Calculated properties

* Sr6PbO8 in #225: harmonic phonons in HSE06 (as a correction to r2SCAN's) vibrational entropy at 298 K by HSE06 398 J/(mol K), harmonic heat capacity at 298 K by HSE06 328 J/(mol K), ratio of the lowest phonon gap's upper edge to its lower (1 if there is no gap) by HSE06 1, highest phonon at Γ without the LO shift by HSE06 477 cm⁻¹, most imaginary phonon (negative, or 0 if there is none) by HSE06 0 cm⁻¹, lowest optical phonon at Γ (negative if imaginary) by HSE06 72 cm⁻¹
* Ca3PtP2 in Pnma: HSE06, harmonic vibrational entropy at 298 K by HSE06 198.0 J/(mol K), ratio of the lowest phonon gap's upper edge to its lower (1 if there is no gap) by HSE06 1, highest phonon at Γ without the LO shift by HSE06 294 cm⁻¹, most imaginary phonon (negative, or 0 if there is none) by HSE06 0 cm⁻¹, lowest optical phonon at Γ (negative if imaginary) by HSE06 52 cm⁻¹, mean phonon frequency by HSE06 173 cm⁻¹
* AgRhS2 in #11: harmonic phonons in HSE06 (as a correction to r2SCAN's) vibrational entropy at 298 K by HSE06 116.8 J/(mol K), harmonic heat capacity at 298 K by HSE06 87.6 J/(mol K), ratio of the lowest phonon gap's upper edge to its lower (1 if there is no gap) by HSE06 1.15, highest phonon at Γ without the LO shift by HSE06 405 cm⁻¹, most imaginary phonon (negative, or 0 if there is none) by HSE06 0 cm⁻¹, lowest optical phonon at Γ (negative if imaginary) by HSE06 67 cm⁻¹
* Cu2ZnGeTe3S in #8: HSE06, harmonic vibrational entropy at 298 K by HSE06 307.2 J/(mol K), ratio of the lowest phonon gap's upper edge to its lower (1 if there is no gap) by HSE06 1.17, highest phonon at Γ without the LO shift by HSE06 326 cm⁻¹, most imaginary phonon (negative, or 0 if there is none) by HSE06 0 cm⁻¹, lowest optical phonon at Γ (negative if imaginary) by HSE06 58 cm⁻¹, mean phonon frequency by HSE06 146 cm⁻¹
* orthorhombic CaVO3: harmonic phonons in HSE06 (with PBEsol+U's Born charges) vibrational entropy at 298 K by HSE06 91.5 J/(mol K), harmonic heat capacity at 298 K by HSE06 96.5 J/(mol K), ratio of the lowest phonon gap's upper edge to its lower (1 if there is no gap) by HSE06 1.12, highest phonon at Γ without the LO shift by HSE06 838 cm⁻¹, most imaginary phonon (negative, or 0 if there is none) by HSE06 0 cm⁻¹, lowest optical phonon at Γ (negative if imaginary) by HSE06 108 cm⁻¹
* fluorite-type RaF2: harmonic phonons in HSE06 (as a correction to r2SCAN's) vibrational entropy at 298 K by HSE06 107.1 J/(mol K), harmonic heat capacity at 298 K by HSE06 70.5 J/(mol K), ratio of the lowest phonon gap's upper edge to its lower (1 if there is no gap) by HSE06 1.16, highest phonon at Γ without the LO shift by HSE06 223 cm⁻¹, most imaginary phonon (negative, or 0 if there is none) by HSE06 0 cm⁻¹, lowest optical phonon at Γ (negative if imaginary) by HSE06 159 cm⁻¹
* Be3SiO5 in P21: harmonic phonons in HSE06 (as a correction to r2SCAN's) vibrational entropy at 298 K by HSE06 76.5 J/(mol K), harmonic heat capacity at 298 K by HSE06 120.6 J/(mol K), ratio of the lowest phonon gap's upper edge to its lower (1 if there is no gap) by HSE06 1, highest phonon at Γ without the LO shift by HSE06 1130 cm⁻¹, most imaginary phonon (negative, or 0 if there is none) by HSE06 0 cm⁻¹, lowest optical phonon at Γ (negative if imaginary) by HSE06 138 cm⁻¹
* Na3CaFeO4 in #2: harmonic phonons in HSE06 (as a correction to r2SCAN's, with PBEsol+U's Born charges) vibrational entropy at 298 K by HSE06 209.7 J/(mol K), harmonic heat capacity at 298 K by HSE06 188.1 J/(mol K), ratio of the lowest phonon gap's upper edge to its lower (1 if there is no gap) by HSE06 1.17, highest phonon at Γ without the LO shift by HSE06 670 cm⁻¹, most imaginary phonon (negative, or 0 if there is none) by HSE06 0 cm⁻¹, lowest optical phonon at Γ (negative if imaginary) by HSE06 69 cm⁻¹
* LiMoS2 in #2: harmonic phonons in HSE06 (as a correction to r2SCAN's) vibrational entropy at 298 K by HSE06 83.6 J/(mol K), harmonic heat capacity at 298 K by HSE06 84.8 J/(mol K), ratio of the lowest phonon gap's upper edge to its lower (1 if there is no gap) by HSE06 1, highest phonon at Γ without the LO shift by HSE06 440 cm⁻¹, most imaginary phonon (negative, or 0 if there is none) by HSE06 0 cm⁻¹, lowest optical phonon at Γ (negative if imaginary) by HSE06 169 cm⁻¹
* MgFeO(BO3) warwickite: harmonic phonons in HSE06 (as a correction to r2SCAN's, with PBEsol+U's Born charges) vibrational entropy at 298 K by HSE06 100.8 J/(mol K), harmonic heat capacity at 298 K by HSE06 114.8 J/(mol K), ratio of the lowest phonon gap's upper edge to its lower (1 if there is no gap) by HSE06 1.02, highest phonon at Γ without the LO shift by HSE06 1435 cm⁻¹, most imaginary phonon (negative, or 0 if there is none) by HSE06 0 cm⁻¹, lowest optical phonon at Γ (negative if imaginary) by HSE06 97 cm⁻¹
* alpha-BaZn2As2: harmonic phonons in HSE06 (as a correction to r2SCAN's) vibrational entropy at 298 K by HSE06 197.0 J/(mol K), harmonic heat capacity at 298 K by HSE06 120.0 J/(mol K), ratio of the lowest phonon gap's upper edge to its lower (1 if there is no gap) by HSE06 1, highest phonon at Γ without the LO shift by HSE06 228 cm⁻¹, most imaginary phonon (negative, or 0 if there is none) by HSE06 0 cm⁻¹, lowest optical phonon at Γ (negative if imaginary) by HSE06 48 cm⁻¹
* Pb2ZrTiO6 in #107: harmonic phonons in HSE06 (as a correction to r2SCAN's) vibrational entropy at 298 K by HSE06 267 J/(mol K), harmonic heat capacity at 298 K by HSE06 204 J/(mol K), ratio of the lowest phonon gap's upper edge to its lower (1 if there is no gap) by HSE06 1.04, highest phonon at Γ without the LO shift by HSE06 824 cm⁻¹, most imaginary phonon (negative, or 0 if there is none) by HSE06 0 cm⁻¹, lowest optical phonon at Γ (negative if imaginary) by HSE06 18 cm⁻¹
* O3-type NaFeO2: harmonic phonons in HSE06 (as a correction to r2SCAN's, with PBEsol+U's Born charges) vibrational entropy at 298 K by HSE06 75.2 J/(mol K), harmonic heat capacity at 298 K by HSE06 80.4 J/(mol K), ratio of the lowest phonon gap's upper edge to its lower (1 if there is no gap) by HSE06 1, highest phonon at Γ without the LO shift by HSE06 561 cm⁻¹, most imaginary phonon (negative, or 0 if there is none) by HSE06 0 cm⁻¹, lowest optical phonon at Γ (negative if imaginary) by HSE06 167 cm⁻¹; vs experiment: standard entropy = 88 J/(mol K) (trigonal, 298 K); NaFeO2 (phase not stated): heat capacity = 84.24 J/(mol K) (296.11 K)
* CaAl2O4 in #11: harmonic phonons in HSE06 (as a correction to r2SCAN's) vibrational entropy at 298 K by HSE06 90.3 J/(mol K), harmonic heat capacity at 298 K by HSE06 119.7 J/(mol K), ratio of the lowest phonon gap's upper edge to its lower (1 if there is no gap) by HSE06 1, highest phonon at Γ without the LO shift by HSE06 751 cm⁻¹, most imaginary phonon (negative, or 0 if there is none) by HSE06 0 cm⁻¹, lowest optical phonon at Γ (negative if imaginary) by HSE06 153 cm⁻¹; vs experiment: CaAl2O4 (P21/c): standard entropy = 114 J/(mol K) (298 K), heat capacity = 118 J/(mol K) (powder, 298 K, adiabatic calorimetry)
* BaMg2O3 in #71: harmonic phonons in HSE06 (as a correction to r2SCAN's) vibrational entropy at 298 K by HSE06 122.4 J/(mol K), harmonic heat capacity at 298 K by HSE06 120.0 J/(mol K), ratio of the lowest phonon gap's upper edge to its lower (1 if there is no gap) by HSE06 1, highest phonon at Γ without the LO shift by HSE06 527 cm⁻¹, most imaginary phonon (negative, or 0 if there is none) by HSE06 0 cm⁻¹, lowest optical phonon at Γ (negative if imaginary) by HSE06 105 cm⁻¹
* ZrSnO4 in #65: harmonic phonons in HSE06 (as a correction to r2SCAN's) vibrational entropy at 298 K by HSE06 106.8 J/(mol K), harmonic heat capacity at 298 K by HSE06 112.8 J/(mol K), ratio of the lowest phonon gap's upper edge to its lower (1 if there is no gap) by HSE06 1, highest phonon at Γ without the LO shift by HSE06 775 cm⁻¹, most imaginary phonon (negative, or 0 if there is none) by HSE06 0 cm⁻¹, lowest optical phonon at Γ (negative if imaginary) by HSE06 134 cm⁻¹
* Li2HfS3 in #12: harmonic phonons in HSE06 (as a correction to r2SCAN's) vibrational entropy at 298 K by HSE06 169.8 J/(mol K), harmonic heat capacity at 298 K by HSE06 135.6 J/(mol K), ratio of the lowest phonon gap's upper edge to its lower (1 if there is no gap) by HSE06 1, highest phonon at Γ without the LO shift by HSE06 349 cm⁻¹, most imaginary phonon (negative, or 0 if there is none) by HSE06 0 cm⁻¹, lowest optical phonon at Γ (negative if imaginary) by HSE06 65 cm⁻¹
* Be2SnSiAs4 in #82: harmonic phonons in HSE06 (as a correction to r2SCAN's) vibrational entropy at 298 K by HSE06 202.4 J/(mol K), harmonic heat capacity at 298 K by HSE06 168.0 J/(mol K), ratio of the lowest phonon gap's upper edge to its lower (1 if there is no gap) by HSE06 1.03, highest phonon at Γ without the LO shift by HSE06 561 cm⁻¹, most imaginary phonon (negative, or 0 if there is none) by HSE06 0 cm⁻¹, lowest optical phonon at Γ (negative if imaginary) by HSE06 101 cm⁻¹
* dolomite-type BaTi(BO3)2 in R-3: harmonic phonons in HSE06 (as a correction to r2SCAN's) vibrational entropy at 298 K by HSE06 177 J/(mol K), harmonic heat capacity at 298 K by HSE06 160 J/(mol K), ratio of the lowest phonon gap's upper edge to its lower (1 if there is no gap) by HSE06 1.17, highest phonon at Γ without the LO shift by HSE06 1251 cm⁻¹, most imaginary phonon (negative, or 0 if there is none) by HSE06 0 cm⁻¹, lowest optical phonon at Γ (negative if imaginary) by HSE06 90 cm⁻¹
* Cu2ZnSiTe2Se2 in #5: harmonic phonons in HSE06 (as a correction to r2SCAN's) vibrational entropy at 298 K by HSE06 296.8 J/(mol K), harmonic heat capacity at 298 K by HSE06 187.2 J/(mol K), ratio of the lowest phonon gap's upper edge to its lower (1 if there is no gap) by HSE06 1.77, highest phonon at Γ without the LO shift by HSE06 397 cm⁻¹, most imaginary phonon (negative, or 0 if there is none) by HSE06 0 cm⁻¹, lowest optical phonon at Γ (negative if imaginary) by HSE06 60 cm⁻¹
* DyFeO3 in #62: harmonic phonons in HSE06 (as a correction to r2SCAN's, with PBEsol+U's Born charges) vibrational entropy at 298 K by HSE06 102.0 J/(mol K), harmonic heat capacity at 298 K by HSE06 99.0 J/(mol K), ratio of the lowest phonon gap's upper edge to its lower (1 if there is no gap) by HSE06 1.05, highest phonon at Γ without the LO shift by HSE06 668 cm⁻¹, most imaginary phonon (negative, or 0 if there is none) by HSE06 0 cm⁻¹, lowest optical phonon at Γ (negative if imaginary) by HSE06 79 cm⁻¹; vs experiment: highest zone-centre phonon = 639 cm⁻¹ (orthorhombic perovskite, Pnma setting, Raman measurement quoted from earlier work)
* Li8PbO6 in R-3: harmonic phonons in HSE06 (as a correction to r2SCAN's) vibrational entropy at 298 K by HSE06 237 J/(mol K), harmonic heat capacity at 298 K by HSE06 276 J/(mol K), ratio of the lowest phonon gap's upper edge to its lower (1 if there is no gap) by HSE06 1.04, highest phonon at Γ without the LO shift by HSE06 624 cm⁻¹, most imaginary phonon (negative, or 0 if there is none) by HSE06 0 cm⁻¹, lowest optical phonon at Γ (negative if imaginary) by HSE06 172 cm⁻¹
* B20 RuGe in P213: HSE06, harmonic vibrational entropy at 298 K by HSE06 55.8 J/(mol K), ratio of the lowest phonon gap's upper edge to its lower (1 if there is no gap) by HSE06 1, highest phonon at Γ without the LO shift by HSE06 308 cm⁻¹, most imaginary phonon (negative, or 0 if there is none) by HSE06 0 cm⁻¹, lowest optical phonon at Γ (negative if imaginary) by HSE06 132 cm⁻¹, mean phonon frequency by HSE06 205 cm⁻¹
* K2V3O8 in P4bm: harmonic phonons in HSE06 (with PBEsol+U's Born charges) vibrational entropy at 298 K by HSE06 320 J/(mol K), harmonic heat capacity at 298 K by HSE06 243 J/(mol K), ratio of the lowest phonon gap's upper edge to its lower (1 if there is no gap) by HSE06 1.11, highest phonon at Γ without the LO shift by HSE06 1056 cm⁻¹, most imaginary phonon (negative, or 0 if there is none) by HSE06 0 cm⁻¹, lowest optical phonon at Γ (negative if imaginary) by HSE06 34 cm⁻¹; vs experiment: highest zone-centre phonon = 972 cm⁻¹ (fresnoite, single crystal, polarised Raman scattering)